DFT results

formula	symmetry	system	functional	remark	result	observed
Ti3Ge(110) [I-4] deposited on SiC(110) [F-43m]	-	-	r²SCAN+rVV10	this method failed a lab check: work of separation	work of separation per unit area 3.49 J/m²	-
BiCrSnO6	P42nm, no. 102	-	r²SCAN+U	-	Bi-projected ⟨ωph⟩ 160 1/cm; Cr-projected ⟨ωph⟩ 306 1/cm; Sn-projected ⟨ωph⟩ 208 1/cm; O-projected ⟨ωph⟩ 447 1/cm	-
BaZnOS(010) [Cmcm] deposited on CuGaS2(101) [I-42d]	-	-	r²SCAN+rVV10	-	work of separation per unit area 0.725 J/m²; closest atomic contact across the interface 2.25 Å; dipole potential step across the interface -0.749 eV	-
ScAl6GaN8	P3m1	+3.6% uniaxial strain along [0001]	DFT (r2SCAN)	-	a-axis length 3.136 Å; lattice parameter c 21.12 Å; density 3.588 g cm⁻³; mean distance to the closest neighbouring atom 1.923 Å; minimum first-shell distance around Sc 2.018 Å; longest Sc bond length in the first coordination shell 2.208 Å	-
Cd3ZnS3Te	R3m, no. 160	-	PET-MAD-S 1.6 (machine-learned potential)	-	frequency of the lowest Γ-point optical mode (negative values denote imaginary frequencies) 48.56 1/cm	-
ZrTiInAl	P4mm	-	DFT (r2SCAN)	-	real dielectric function ε1(633 nm) 1.8; absorptive part ε2 of the complex permittivity for 633 nm light 17	-
K3Na(BO3)2	P-3m1, no. 164	-	hybrid DFT (HSE06)	-	maximum magnitude of the atomic-sphere moment μ(O) 0.23 μB	-
dibarium titanate	P21/c, no. 14	-	DFT (r2SCAN)	-	√⟨u²⟩ per Cartesian component for Ba at 298 K 0.097 Å; √⟨u²⟩ per Cartesian component for Ti at 298 K 0.079 Å; √⟨u²⟩ per Cartesian component for O at 298 K 0.121 Å	-
potassium metatantalate	Pm-3m, no. 221	starting from the Pm-3m structure	optB88-vdW	-	calculated E_gap 2.0 eV	band gap = 3.65 eV (cubic perovskite, 77 K, second of two analyses of same data, Faraday effect)
AgSb(SO4)2	R-3	-	r²SCAN + SOC	-	spin splitting ΔEVB 0.00 meV; α (VB spin splitting) 0.00 eV Å; conduction-band spin splitting 0.00 meV; k-linear conduction-band spin-splitting coefficient 0.00 eV Å	-
Mn5Fe7Co2Ge2	Pm, no. 6	-	hybrid DFT (HSE06)	-	N(E) within ~0.4 eV of EF 0.302 states/eV per atom; spin polarization near EF -15.39 %; max. atomic spin moment ms 3.859 μB	-
WMo3Te2S6	P-6m2, no. 187	-	r²SCAN + SOC	The undoped crystal's own electrons and holes change the coefficient by 10 μV/K or more up to 10²⁰ per cm³ at 300 K, up to 10²⁰ at 600 K and up to 10²¹ at 900 K, and the second set's often at heavier doping and lower temperature too. Those values, of which some even have their sign reversed, hang on the overlap, and on giving electrons and holes the same relaxation time. r2SCAN can close a real gap	electrical conductivity per relaxation time σ/τ of the undoped material at room temperature 11 ×10¹⁸ per Ω m s; electrical conductivity per relaxation time σ/τ of the undoped material at 600 K 15 ×10¹⁸ per Ω m s; electrical conductivity per relaxation time σ/τ of the undoped material at 900 K 18 ×10¹⁸ per Ω m s	-
SrAgAl3	I4mm, no. 107	-	DFT (r2SCAN)	-	lightness (L*) 80; redness (a*) 3; b* value 3; CIELAB chroma 5	-
AgMg2F5	Cmcm	-	hybrid DFT (HSE06)	-	total magnetic moment per atom 0.0 μB per atom	-
MgCdHg2S4	P3m1, no. 156	-	DFT-PBEsol	-	frequency of the lowest Γ-point optical mode (negative values denote imaginary frequencies) 22.69 1/cm; orientation-averaged phonon thermal conductivity at room temperature 2.568 W/m·K; lattice thermal conductivity perpendicular to the c axis at room temperature 3.272 W/m·K; κL,c(300 K) 1.161 W/m·K; isotopically pure lattice thermal conductivity κ_pure at room temperature, averaged over x, y and z 2.615 W/m·K	-
molybdenum(III) bromide	P63/mcm, no. 193	-	r²SCAN+U+rVV10	-	Mo-projected ⟨ωph⟩ 175 1/cm; Br-projected ⟨ωph⟩ 121 1/cm	-
type-B NiSi2(111)/Si(111) interface with Se substituted for Si	-	at a coverage of 1.95 × 10¹⁴ atoms cm⁻²	DFT (r2SCAN)	an idealized interface; this method failed its lab check	impurity energy at the interface relative to the Si interior -1.01 eV; E_seg (relative to bulk NiSi2) -1.29 eV; E(impurity in NiSi2) − E(impurity in Si) 0.29 eV; dopant-induced shift of the electron Schottky barrier -0.42 eV	-
largely disordered Tl/amorphous HfSiO4, with 2 interfacial O atoms per nm²	-	-	r²SCAN with HSE06 band edges	a learned potential made the glass; doubtful	hole injection barrier 3.833 eV	-
Ba2Ag3ZnIn4	P-4m2	-	DFT (r2SCAN)	-	Ba 5p orbital occupancy per atom 6.0; barycentre of the filled part of the Ba 5p band referenced to the Fermi energy -13.75 eV; Ag 4d orbital occupancy per atom 9.8; barycentre of the filled part of the Ag 4d band referenced to the Fermi energy -5.00 eV; Zn 3d orbital occupancy per atom 10; barycentre of the filled part of the Zn 3d band referenced to the Fermi energy -7.33 eV	-
Sb2TeSe2	R-3m	-	HSE06 + SOC	-	intrinsic a-axis conductivity per unit relaxation time (σa/τ) at room temperature 7.8e-05 ×10¹⁸ per Ω m s; intrinsic a-axis conductivity per unit relaxation time (σa/τ) at T = 900 K 0.50 ×10¹⁸ per Ω m s; undoped electrical conductivity over relaxation time along the c axis at 900 K 0.20 ×10¹⁸ per Ω m s	-
BaHfWN4	P21/m, no. 11	-	DFT (r2SCAN)	-	atomic volume 17 A^3/atom	-
wolframite-type manganese(II) molybdate	-	calculated at 600 K	r²SCAN+U	-	lattice contribution to the thermal conductivity along a within one grain of size 100 nm 2.3 W/m·K; intragrain lattice thermal conductivity along b for a grain size of 100 nm 1.5 W/m·K; grain-interior phonon thermal conductivity parallel to c at 100 nm grain size 3.5 W/m·K	-
Na3U2TaN6	C2/m, no. 12	-	r²SCAN shifted to the HSE06 gap	-	calculated E_onset − Eg 0.34 eV; photon energy hν at the 10 per micron onset of direct absorption 3.97 eV; direct-transition absorption coefficient α(589 nm) 0.00 per μm; photovoltaic efficiency limit of a 0.5 μm film from direct optical transitions 9.7 %	-
Ca2NiZn	P21/m	-	DFT (r2SCAN)	-	elastic modulus c44 19.9 GPa; elastic modulus c55 19.2 GPa; elastic modulus c66 21.2 GPa; elastic modulus c15 7.7 GPa; elastic modulus c25 1.0 GPa; elastic modulus c35 -5.8 GPa	-
sodium phosphanide	Imm2, no. 44	-	DD-RSH-CAM	-	calculated E_gap 3.5 eV	-
hafnium titanate	P-421m, no. 113	ε_biax = +0.5% in the (001) plane	DFT-PBEsol	-	one-third of the trace of the high-frequency dielectric tensor 6.136; long-wavelength index of refraction (isotropic average) 2.477; linear birefringence (e-ray index minus o-ray index) 0.148	HfTiO4 (orthorhombic, Pbcn): refractive index = 2.2 (film, at 550 nm, annealed, XPS Hf:Ti 0.38:0.62)
VAu	Pm-3m, no. 221	-	DFT-PBEsol	-	total magnetic moment per atom 1.1 μB per atom	-
trisilicon tetranitride	-	diffusion of interstitial aluminum, β-phase, q = +1	CCSD(T) embedded in RPA+	this method missed its lab check	activation energy for migration along [0 0 1] 0.45 eV	-
Cu2Ga2SeS3	C2, no. 5	sulfur vacancy defect, Wyck. 4c, x/a = 0.25, y/b = 0.24, z/c = 0.25	DD-RSH-CAM	further charges may be stable	charge-state transition level (0/-1) referenced to the VBM 1.97 eV; charge-state transition level (0/-1) under the CBM 0.55 eV; charge-state transition level (-1/-2) referenced to the VBM 2.14 eV; charge-state transition level (-1/-2) under the CBM 0.38 eV	-
cubic boron monoarsenide	F-43m, no. 216	interstitial hydrogen atom neighboring silicon incorporated on the arsenic sublattice	hybrid DFT (HSE06)	shallow levels aren't counted	highest stable charge state 0 e; lowest stable charge state -2 e	-
GdPd3	Pm-3m, no. 221	-	r²SCAN+rVV10	-	heat of formation -0.9 eV per atom	formation enthalpy = -319 kJ/mol (powder, direct synthesis calorimetry)
C15H20Cl2NRh	P21/m	-	r²SCAN+rVV10	-	hole effective mass along the b axis 11 m_e	-